Computed values

1. KRbIn2As2O (Cm): DFT (r2SCAN) calculated bandgap energy 1.24 eV
2. WIr3 (Pmmn), (100) surface, 8.7 Å film: BEEF-vdW calculated bandgap energy 0.00 eV
3. BeTe$_4$Zn$_3$ (No. 115): DD-r2SCANH calculated bandgap energy 2.98 eV
4. chalcopyrite As$_2$CdSi (No. 122): DD-RSH-CAM with spin-orbit coupling calculated bandgap energy 1.46 eV [measured: band gap 1.55 eV]
5. C6H12N2O4 (P-1), at 2 GPa: LC-ωPBE calculated bandgap energy 10.39 eV
6. CuScSi (No. 194): hybrid DFT (HSE06) calculated bandgap energy 0.00 eV
7. half-Heusler ScAuSn (F-43m): WC (remark: doubtful: the gap is so narrow that the bands may be crossed or inverted) calculated bandgap energy 0.11 eV
8. AlMoO$_8$Sr$_4$ (No. 65): hybrid DFT (HSE06) calculated bandgap energy 1.44 eV
9. ClHSTl$_2$ (No. 11): r2SCAN+rVV10 calculated bandgap energy 2.07 eV
10. Ca$_3$CeO$_{12}$Ti$_4$ (No. 6): hybrid DFT (HSE06) calculated bandgap energy 0.00 eV
11. Cu$_4$Sb$_4$Sr (No. 87), lattice fixed to that of SrAu$_4$Sb$_4$: GAM calculated bandgap energy 0.00 eV
12. O$_3$Sr (No. 41), [100], [010] shear strain component = +3%: M11 calculated bandgap energy 10.20 eV
13. AgCaSbSr (No. 216): DFT-PBEsol (remark: doubtful: the gap is so narrow that the bands may be crossed or inverted) calculated bandgap energy 0.04 eV
14. Au$_4$Mg$_3$Nb (No. 123), +1% biaxial strain parallel to (001): HISS+SOC calculated bandgap energy 0.00 eV
15. AgAuSeSiSrTe$_3$ (No. 1): hybrid DFT (HSE06) calculated bandgap energy 1.23 eV
16. Br$_5$HgMn (No. 2): hybrid DFT (HSE06) calculated bandgap energy 1.08 eV
17. MnO$_4$Sr$_3$ (No. 47): DFT (r2SCAN) calculated bandgap energy 0.00 eV
18. Cd$_2$O$_6$SbSc (No. 14): hybrid DFT (HSE06) calculated bandgap energy 3.70 eV
19. orthorhombic DyInO$_3$: hybrid DFT (HSE06) (remark: 4f levels left out) calculated bandgap energy 4.26 eV
20. Mn$_4$O$_9$P$_2$ (No. 14): hybrid DFT (HSE06) calculated bandgap energy 3.97 eV
21. MnS$_6$Ti$_3$ (No. 148): hybrid DFT (HSE06) calculated bandgap energy 0.36 eV
22. irarsite (AsIrS) (No. 198): hybrid DFT (HSE06) calculated bandgap energy 2.43 eV
23. F$_2$ORu (No. 15): hybrid DFT (HSE06) calculated bandgap energy 1.97 eV
24. C$_4$H$_{12}$Ag$_2$N$_4$O$_8$Pt (No. 14): TM calculated bandgap energy 1.75 eV